Formula	Symmetry	expt.	Theory	Result
cubic Sr4MgFe3O12	Im-3m	-	DFT (r2SCAN)	T_C 424 K; mean-field critical temperature 620 K; Curie-Weiss temperature θ_CW 620 K; spin-wave bandwidth 175 meV
monoclinic TlV2Cl6	C2/m	-	DFT (r2SCAN)	T_C 94 K; mean-field critical temperature 163 K; Curie-Weiss temperature θ_CW 163 K
SrNi(SO4)2	R-3	-	r2SCAN+U	T_C 0.48 K; mean-field critical temperature 0.99 K; Curie-Weiss temperature θ_CW 0.99 K; spin-wave bandwidth 0.39 meV
rhombohedral AgCrSe2	R3m	Curie-Weiss temperature 75 K (from the magnetic susceptibility, on a single crystal)	DFT (r2SCAN)	T_C 73 K; mean-field critical temperature 191 K; Curie-Weiss temperature θ_CW 191 K; spin-wave bandwidth 57 meV
monoclinic Sr2CoScO6	C2/m	-	DFT (r2SCAN)	T_C 170 K; mean-field critical temperature 213 K; Curie-Weiss temperature θ_CW 206 K; spin-wave bandwidth 91 meV
rhombohedral Ba2SrBiO6	R-3	-	DFT (r2SCAN)	T_C 94 K; mean-field critical temperature 121 K; Curie-Weiss temperature θ_CW 121 K; spin-wave bandwidth 521 meV
L12 Pd3Pt	-	-	DFT (r2SCAN)	T_C 228 K; mean-field critical temperature 278 K; Curie-Weiss temperature θ_CW 278 K; spin-wave bandwidth 636 meV
L12 TiCo3	Pm-3m	-	DFT (r2SCAN)	T_C 892 K; mean-field critical temperature 1030 K; Curie-Weiss temperature θ_CW 1030 K; spin-wave bandwidth 749 meV
tetragonal ordered Rb0.5K0.5OsO4	I-4m2	-	DFT (r2SCAN)	T_C 13 K; mean-field critical temperature 25 K; Curie-Weiss temperature θ_CW 25 K; spin-wave bandwidth 32 meV; spin wave stiffness D 23 meV Å²; exchange stiffness constant 0.08 pJ/m
monoclinic BaLaCr2O8	C2	-	DFT (r2SCAN)	T_C 51 K; mean-field critical temperature 69 K; Curie-Weiss temperature θ_CW 69 K; spin-wave bandwidth 125 meV
CrAsSe	P213	-	DFT (r2SCAN)	T_C 463 K; mean-field critical temperature 591 K; Curie-Weiss temperature θ_CW 591 K; spin-wave bandwidth 143 meV; spin wave stiffness D 325 meV Å²; exchange stiffness constant 6.8 pJ/m
cubic Nb6VSn	Pm-3	-	DFT (r2SCAN)	T_C 309 K; mean-field critical temperature 406 K; Curie-Weiss temperature θ_CW 406 K; spin-wave bandwidth 518 meV
monoclinic BaCo2Si2O7	C2/c	-	r2SCAN+U	T_C 9.1 K; mean-field critical temperature 29 K; Curie-Weiss temperature θ_CW -21 K; spin-wave bandwidth 6.6 meV
hexagonal La5Sn3C	P63/mcm	-	DFT (r2SCAN)	T_C 26 K; mean-field critical temperature 35 K; Curie-Weiss temperature θ_CW 33 K; spin-wave bandwidth 172 meV
Bi2MnCrO6	P1	-	r2SCAN+U	T_C 48 K; mean-field critical temperature 76 K; Curie-Weiss temperature θ_CW 73 K; spin-wave bandwidth 23 meV; spin wave stiffness D 23 meV Å²; exchange stiffness constant 0.52 pJ/m
Cs3MnF7	P4/mbm	-	r2SCAN+U	T_C 1.1 K; mean-field critical temperature 1.7 K; Curie-Weiss temperature θ_CW 1.7 K; spin-wave bandwidth 0.63 meV; spin wave stiffness D 1.4 meV Å²; exchange stiffness constant 0.01 pJ/m
MoP2O7	P21	-	r2SCAN+U	T_C 14 K; mean-field critical temperature 20 K; Curie-Weiss temperature θ_CW 20 K; spin-wave bandwidth 9.6 meV; spin wave stiffness D 21 meV Å²; exchange stiffness constant 0.12 pJ/m
monoclinic ZnMnCr2F8	C2/m	-	r2SCAN+U	T_C 20 K; mean-field critical temperature 34 K; Curie-Weiss temperature θ_CW -13 K; spin-wave bandwidth 6.6 meV; spin wave stiffness D 23 meV Å²; exchange stiffness constant 0.18 pJ/m
trigonal NiIrF6	P-31c	-	r2SCAN+U	T_C 41 K; mean-field critical temperature 53 K; Curie-Weiss temperature θ_CW 48 K; spin-wave bandwidth 38 meV; spin wave stiffness D 51 meV Å²; exchange stiffness constant 0.64 pJ/m